Calculated properties

| crystal | space group | case | theory | cell volume per atom [A^3/atom] | measured |
|---|---|---|---|---|---|
| CrGa3N3V5 | No. 12 | - | r²SCAN | 11.7 | - |
| Sb7Te | No. 160 | - | vdW-DF-cx | 30.9 | - |
| YMn3Cu2 | P6/mmm | - | r²SCAN | 16.6 | - |
| BaSc2Bi2S | P4/mmm | - | r²SCAN+rVV10 | 28.8 | - |
| kesterite CZTS | - | -1.5% uniaxial strain along [001] | vdW-DF-cx | 20.1 | unstrained Cu2ZnSnS4 (I-4): volume 20.02 Å³/atom (293 K, diffraction) |
| C14H4S12 | P-1 | +1.2% biaxial strain in the (010) plane | rVV10 | 15.4 | unstrained C14H4S12 (P-1): volume 15.67 Å³/atom (292 K, diffraction) |
| CrPt12Sn3 | No. 123 | - | r²SCAN | 15.9 | - |
| zinc selenide | No. 136 | - | GGA-PBEsol | 23.6 | ZnSe (F-43m): volume 22.55 Å³/atom (diffraction) |
| Cu3(PO4)2 | P-3m1 | - | r²SCAN | 13.5 | Cu3(PO4)2 (P-1): volume 10.82 Å³/atom (diffraction) |
| LiAg4F7 | P1 | - | r²SCAN | 13.2 | - |
| CuEr2Ni | No. 38 | - | r²SCAN | 19.7 | - |
| As3Sn4 | No. 166 | - | r²SCANh | 25.6 | volume 24.76 Å³/atom (diffraction) |
| BaLaPt2Sb2 | No. 164 | - | r²SCAN+rVV10 | 27.4 | - |
| BaIrN | No. 131 | - | r²SCAN | 20.7 | - |
| Ga3InN4 | No. 160 | - | PBEsol0 | 12.1 | - |
| Ba2F2FeO2 | No. 139 | - | r²SCAN+rVV10 | 17.0 | - |